Simulation summary

| Compound | Symmetry | Case | Method | Remark | Result | expt. |
|---|---|---|---|---|---|---|
| ordered Sc0.5In0.5N | - | thin film exposing the (110) face, ~9 Å slab cut parallel to {100} of the cubic parent structure, with Ga occupying the outermost Sc sites | DFT (PBE) | doubtful | electron work function 4.56 eV | - |
| Co2NiAl2 | I4/mmm | double counting: fixed, kelvin: 600 | PBEsol+DMFT at 600 K with a fixed double counting | - | minimum of the magnetic-ion character at the VBM and at the CBM (DMFT, 0 if gapless or if the gap is set by a wide band) 0.0 % | - |
| Sm3Lu3MoTe2 | Amm2, no. 38 | - | r2SCAN meta-GGA | - | crystal density 8.80 g/cm³; energy relative to competing phases 83 meV per atom; total DOS at the Fermi energy 0.75 per eV per atom | - |
| johachidolite CaAlB3O7 | - | - | r2SCAN meta-GGA | - | crystal density 3.45 g/cm³; energy relative to competing phases -5 meV per atom; cohesion energy 6.63 eV atom⁻¹ | density = 3.37 g/cm³ (johachidolite, measured specific gravity) |
| Rb3MgH5 | I4/mcm, no. 140 | - | r2SCAN meta-GGA | - | crystal density 2.48 g/cm³; energy relative to competing phases 15 meV per atom; cohesion energy 2.03 eV atom⁻¹ | - |
| WMo2 | I4/mmm, no. 139 | in the unit cell of TiMo2 | DFT (PBE) | - | mean density of states in a window of roughly ±0.2 eV centred on E_F 0.572 states/eV per atom; ⟨v_F⟩ 7.033 10⁵ m/s | - |
| Ta2Si | I4/mcm | - | DFT (PBEsol) | - | resistivity ρ at 300 K 37.0 μΩ cm | resistivity = 124 μΩ cm (C16) |
| Rb2MoO3(SeO3) | R3m, no. 160 | - | at 0 K, r²SCAN | - | maximum clamped Pockels coefficient r^S 21.21 pm/V; clamped (n³r)_max 137.1 pm/V; maximum clamped n³r/ε (ε along the applied field) 10.27 pm/V | - |
| NaN3 | R-3m | - | DFT (PBEsol) | - | ε_s 4.9 | static permittivity = 6.4 |
| wurtzite GaAs | P63mc | +1% biaxial strain in the (10-10) plane | GW (G₀W₀@PBE) | - | calculated smallest valence-to-conduction band gap at the same k-point 1.107 eV | unstrained GaAs (zincblende, F-43m): band gap = 1.42 eV (300 K, spectroscopic ellipsometry) |
| cubic ceric oxide | - | uniaxially strained by +1% along [111] | DFT (PBEsol) | - | V/N 13.1 Å^3/atom | unstrained CeO2 (Fm-3m): volume = 13.18 Å³/atom (298 K, diffraction) |
| sodium hexachloroniobate(V) | P21/c, no. 14 | nanosheet, 1-layer | r²SCAN+D3(BJ) | - | cleavage energy 0.22 J/m² | - |
| ordered K1.5Na0.5MoO4 | C2/c, no. 15 | - | r2SCAN meta-GGA | - | crystal density 3.23 g/cm³; energy relative to competing phases 1 meV per atom; cohesion energy 4.95 eV atom⁻¹ | - |
| Ir3Sn2S2 | R-3m, no. 166 | - | SevenNet-l3i5 (machine-learned potential) | - | single-crystal elastic constant C44 31.53 GPa; Hill-averaged Poisson ratio 0.354; longitudinal wave speed c_L in a polycrystal 3.714 km/s; aggregate shear-wave velocity V_S 1.766 km/s; Debye temperature from elastic constants 223.5 K | - |
| La2IrAs | R-3m, no. 166 | - | r²SCAN+rVV10 | - | magnetization M 0.00 μB/atom | - |
| Nb3C14Te6 | P3 | - | r²SCAN+rVV10 | the magnetic order is undecided | magnetization M 0.05 μB/atom | - |
| LaRu3Be2 | P6/mmm | - | r2SCAN meta-GGA | - | maximum local moment m_max 0.81 Bohr magnetons; magnetic polarization J 0.00 T; abs(P(E_F)) 0.0 %; energetic preference for ferromagnetism over the lowest-lying alternative ordering -1 meV per magnetic atom | - |
| dirubidium tungstate | Fd-3m, no. 227 | - | r2SCAN meta-GGA | - | magnetization M 0.00 μB/atom | - |
| Zn2SSe | R3m | - | DFT (PBEsol) | - | ε_s 9.7 | - |
| Nd2LuC6 | I4/mmm, no. 139 | - | a learned potential, at 300 K with vibrations, on a structure that the potential relaxed and DFT didn't | - | V(300 K) from an ML potential including phonons 14.61 Å^3/atom | - |
| InB2N2P | P3m1 | - | MACE-MPA-0 (machine-learned potential) | - | lowest optical phonon frequency at Γ (imaginary shown as negative) 86.28 cm⁻¹ | - |
| r-boron nitride | R3m, no. 160 | nanosheet, 3 layers thick | vdW-DF-C09 | - | cleavage energy 0.63 J/m² | - |
| InP with Be impurities at 10^18.35 cm⁻³, grown at 1000 °C under conditions corresponding to 0.7 on a scale from anion-poor (0) to anion-rich (1) | - | - | r²SCAN | - | log₁₀(p/cm⁻³) 18.26; acceptor energy level 0.0331 eV; base-10 logarithm of the compensating charge per cubic centimeter 13.88; thermodynamic supersaturation -0.0927 eV | - |
| Cs2RbAlF6 | Fm-3m, no. 225 | - | r2SCAN meta-GGA | - | crystal density 4.44 g/cm³; energy relative to competing phases -20 meV per atom; cohesion energy 4.54 eV atom⁻¹ | - |
| LaPbAlSnO6 | F-43m, no. 216 | - | r2SCAN meta-GGA | - | V/N 12.1 Å^3/atom | - |
| Tl4SnS3 | P4/ncc, no. 130 | - | r²SCAN+rVV10 | without LO-TO splitting | highest optical phonon frequency at Γ 283 cm⁻¹ | - |
| RbGeClF2 | P21/m, no. 11 | - | r²SCAN+rVV10 | - | crystal density 3.39 g/cm³; energy relative to competing phases 66 meV per atom; cohesion energy 3.88 eV atom⁻¹ | - |
| UTiV2O10 | C2/c, no. 15 | - | r²SCAN, of the electrons alone, at long wavelengths | - | refractive index 2.432; double refraction 0.338 | - |
| InSCl | P21/m, no. 11 | - | GW (G₀W₀@r²SCAN) | - | calculated band gap 3.51 eV | - |
| B20 nickel monosilicide | - | (001) surface plane, 8.9-Å-thick slab | DFT-LDA | - | electron work function 4.86 eV | NiSi (Pnma): work function = 4.82 eV |
| perovskite caesium calcium fluoride | - | - | WC | - | calculated band gap 7.11 eV | - |
| ordered Cs0.5K0.5PS3 | C2, no. 5 | - | HSE06 hybrid DFT | - | calculated direct gap E_g^dir 3.75 eV | - |